First-principles data

[r2SCAN+rVV10] rhombohedral As3 La8 P1 Se4 (R-3m): Vzz(As) = 1.09 ×10²¹ V/m², As quadrupolar asymmetry parameter ηQ = 0.06, modulus of the arsenic nuclear quadrupole coupling e²Qq/h = 8.19 MHz, position of the highest-frequency peak in the arsenic NQR spectrum = 4.10 MHz, Vzz(P) = 0.46 ×10²¹ V/m², P quadrupolar asymmetry parameter ηQ = 0.00
[DFT-r2SCAN] orthorhombic Pt1 Sc2 (Pnma), (100) slab, Sc termination above Sc and Pt: Sc surface-atom displacement along the outward normal, referenced to the slab center = -0.34 Å
[DFT-r2SCAN] C15 CePt2: g(EF) = 0.45 per eV per atom
[DFT-r2SCAN] monoclinic Cr2 Ga1 O8 Rb1 (C2/m), T/K = 300: median vg of heat-carrying phonons along the direction of lowest κ = 1.5 km/s
[r2SCAN+D3(BJ)] monoclinic Nb1 Se4 Ti1 (P2/m), ε_biax = -1% in the (001) plane: minimum optical phonon frequency ω_min at the Γ point (imaginary modes negative) = 110.3 cm-1
[DFT-r2SCAN] cubic Laves phase NbCr2, +0.8% [001] uniaxial strain: V/N = 13.8 Å^3/atom [experiment: unstrained NbCr2 (Fd-3m): volume = 14.13 Å³/atom (diffraction)]
[HISS] triclinic Hf1 O6 Pb2 Zr1 (P1): minimum optical phonon frequency ω_min at the Γ point (imaginary modes negative) = -33.89 cm-1
[DFT-r2SCAN] monoclinic F8 Hf1 Zn2 (C2/m): r²SCAN bandgap excluding SOC = 5.47 eV
[DFT-r2SCAN] monoclinic Mo1 O4 Zn1 (P21/c): εs = 8.8 [experiment: Mo1 O4 Zn1 (P-1): static permittivity = 8.67 (ceramic, microwave frequency)]
[r2SCAN shifted to the HSE06 gap + spin-orbit coupling] KPbYCl6 (P-31c): no(589 nm) = 1.84, real part of the refractive index for E ∥ c at 589 nm = 1.78
[PET-MAD-S 1.6 (machine-learned potential)] Y4CuIn (P21/m): minimum optical phonon frequency ω_min at the Γ point (imaginary modes negative) = 11.82 cm-1
[DFT (LDA)] triclinic Al2 As2 Ga1 Sb1 (P1): calculated bandgap = 0.81 eV
[DFT-HSE06] ilmenite-type ZnSiO3, -0.75% [1-100] uniaxial strain: calculated bandgap = 5.95 eV
[r2SCAN+U] CoU2O6 (P321), at 300 K: frequency at which the normalised accumulated lattice thermal conductivity for 100 nm crystallites reaches 50% = 56 cm-1, frequency at which the normalised accumulated lattice thermal conductivity for 100 nm crystallites reaches 90% = 142 cm-1
[GW (G0W0 from HSE06)] monoclinic Au2 O6 Sc1 Y1 (P2/m): calculated direct band gap = 2.704 eV
[HSEsol] Cu3Au-type CrPt3: density of states within about 0.4 eV of the Fermi energy = 0.908 states/eV per atom, spin polarization ratio near the Fermi energy = 42.31 %, maximum atom-resolved spin moment = 3.367 μ_B [experiment: ordered moment = 2.88 μB (for Cr, polarized neutron diffraction)]
[r2SCAN+rVV10] triclinic C22H16AgN2O8S8 (P-1): visible light transmittance of a 10 nm film = 93 %, hyperbolic bandwidth = 0.31 eV, interband ε2 averaged over 800–2500 nm = 0.86
[r2SCAN with HSE06 band edges] MgO (Fm-3m), N on O's site: emission FWHM at 300 K for electron capture in charge state 0 = 0.72 eV
[DFT-r2SCAN] monoclinic K1 N4 Re1 Th1 (P21/m): V/N = 20.7 Å^3/atom
[DFT-r2SCAN] tetragonal B1 P1 Si2 (I-42d): magnetic moment = 0.00 μB per atom
[a dielectric-dependent hybrid + spin-orbit coupling] AgTaO3/Sr0.5Ca0.5Hf0.5Sn0.5O3 interface on AgTaO3(001) (remark: this method failed a lab check: barrier for electrons): ΔEc (Sr0.5Ca0.5Hf0.5Sn0.5O3 relative to AgTaO3) = 2.461 eV
[DFT-r2SCAN] amorphous W57B31Nb12 (remark: a learned potential made the glass; not converged): thermoelectric power (TEP) at 300 K = -2.1 uV/K
[DFT-r2SCAN] VRh4Zn2In (P4/mmm): 450 nm reflectance = 63 %, 550 nm reflectance = 59 %, 633 nm reflectance = 58 %, 650 nm reflectance = 58 %
[vdW-DF-cx] Ba3GaAlSn2 (Imm2) (remark: doubtful: it includes the strain energy of another functional's geometry): formation energy = -0.62 eV atom⁻¹